DFT results

Calculations on Ca3MgNi (space group C2/m) with r²SCAN yield a mean atomic volume of 30.9 A^3/atom.

Calculations on WMn4Al3 (space group P4/mmm) with r²SCAN yield a D(EF) with spin-orbit interaction of 0.32 per eV per atom and a cohesive energy including spin-orbit coupling of 4.06 eV/atom.

Calculations on V2FeRu3 (space group P4/mmm) with r²SCAN yield a volume-normalised absorption cross-section of a small spherical particle in water over 400–700 nm of 6.5 μm²/μm³ and a volume-normalised absorption cross-section of a small spherical particle in water over 700–1350 nm of 2.8 μm²/μm³.

With HSE06, we obtain for a (001) thin film of Ir2RhAl8 (roughly 11 angstroms thick, using the ordered phase's crystallographic axes, outermost aluminum atoms replaced by platinum) a computed VBM–CBM gap of 0.00 eV.

Calculations on K3B6O10Cl (space group R3m) with vdW-DF3-opt2 yield a mean atomic volume of 12.9 A^3/atom. In the lab, it shows a volume of 12.99 Å³/atom (296 K, diffraction).

With r²SCAN, we obtain for Ca3Pt7Cu2 (space group R-3m) a Re(ε) at 633 nm of -8.1 and an imaginary part of the dielectric function at 633 nm of 23.

With r²SCAN, we obtain for amorphous Si40Te38Sb22 (remark: a learned potential made the glass) a dielectric constant κ (static) of 16.831.

With r²SCAN, we obtain for ZnScInO4 (space group Imma) an E_form of -2.45 eV/atom.